Simulation summary

Nb3Te4 (10-10)/InGa3N4 (010) [wurtzite (11-20)]; r2SCAN+rVV10 (remark: this method failed a lab check: work of separation); W_sep 1.26 J/m²
chalcopyrite CuGaSe2 (space group I-42d); r2SCAN+D4; V/N 21.5 Å³ per atom [observed: volume = 21.76 Å³/atom (293 K, diffraction)]
Sc2OsPt (space group Fm-3m); r²SCAN; bare intraband plasma frequency ħω_p 3.54 eV; position of the lowest plasmon resonance 12.66 eV; plasmonic figure of merit −ε′/ε″ at 633 nm 0.66; solar absorptance αs (opaque) 37 %; visible transmittance T_vis at a film thickness of 10 nm 40 %; average interband ε₂ between 800 and 2500 nm 67
Mg5Ag4Sn (space group P4/mmm); r²SCAN; density of states at the Fermi level with spin-orbit coupling 0.27 per eV per atom
Ag2GeTe2S (space group Cmc21); r2SCAN with spin–orbit coupling (remark: The undoped crystal's own electrons and holes change the coefficient by 10 μV/K or more up to 10¹⁸ per cm³ at 300 K, up to 10¹⁹ at 600 K and up to 10²⁰ at 900 K, and the second set's often at heavier doping and lower temperature too. Those values, of which some even have their sign reversed, hang on the gap, and on giving electrons and holes the same relaxation time. r2SCAN usually makes a gap too narrow. HSE06 gives these bands a gap of 0.62 eV); intrinsic Seebeck coefficient along the a axis at 600 K 11 uV/K; intrinsic Seebeck coefficient along the a axis at 900 K 72 uV/K; intrinsic Sbb(300 K) -320 uV/K; intrinsic Sbb(600 K) -171 uV/K; intrinsic Sbb(900 K) -91 uV/K
CaGeO3 (space group C2/c); r²SCAN; hole mass 31° off the a-axis 1.5 m_e; hole eff. mass (b direction) 5.5 m_e; hole effective mass mh* at 31° from the (001) normal 11 m_e
calcium titanate (space group Cmcm), CB electrons; HSE06 with spin–orbit coupling; highest power factor normalised by the relaxation time at 300 K with a Seebeck coefficient of magnitude no less than 100 microvolts per K 17 ×10¹⁰ W/(m K² s)
Mg2HgCdSe4 (space group I-42m), lithium on the magnesium site, defect formation energy minimized over growth conditions; r2SCAN+rVV10 with HSE06 band edges; defect formation energy of the +1 charge state for EF at the valence band edge 0.88 eV; defect formation energy of the 0 charge state for EF at the valence band edge 1.00 eV; defect formation energy of the -1 charge state for EF at the valence band edge 1.38 eV
Cu2Au7Ga2 (space group C2/m); r²SCAN; Cu-site Vzz 1.92 ×10²¹ V/m²; EFG asymmetry parameter η at the Cu site 0.74; magnitude of CQ(Cu) 10.2 MHz; highest nuclear quadrupole resonance frequency of copper 5.55 MHz; Ga-site Vzz 3.72 ×10²¹ V/m²; EFG asymmetry parameter η at the Ga site 0.95
Y2Ga3 (space group Cmcm); AM05; calculated E_gap 0.00 eV
RbLuZnTe2S (space group Cmcm); r2SCAN+rVV10; E(VB) − E(VB−1) 0.00 eV
PtSe (space group P42/mmc); r²SCAN; Pt-projected mean phonon frequency 121 1/cm; Se-projected mean phonon frequency 219 1/cm
fluorite-type SrCl2 (space group Fm-3m); HSE06+BSE; lowest direct exciton binding energy 0.780 eV; index of refraction at 589 nm (excitons included) 1.891 [observed: refractive index = 1.65 (at 589 nm)]
MgZn2O3 (space group I-4m2); PBEsol; lowest zone-center optical phonon frequency (negative if imaginary) 117.0 1/cm
La3AgSnS7 (space group P63), holes; r2SCAN with spin–orbit coupling; Seebeck coefficient at 900 K and a carrier concentration of 1e+18 cm⁻³ 723 uV/K; Seebeck coefficient at 900 K and a carrier concentration of 1e+19 cm⁻³ 525 uV/K; Seebeck coefficient at 900 K and a carrier concentration of 1e+20 cm⁻³ 327 uV/K; Seebeck coefficient at 900 K and a carrier concentration of 1e+21 cm⁻³ 136 uV/K
lanthanum tritelluride (space group Cmcm); r2SCAN+rVV10; density of states at the Fermi level with spin-orbit coupling 0.20 per eV per atom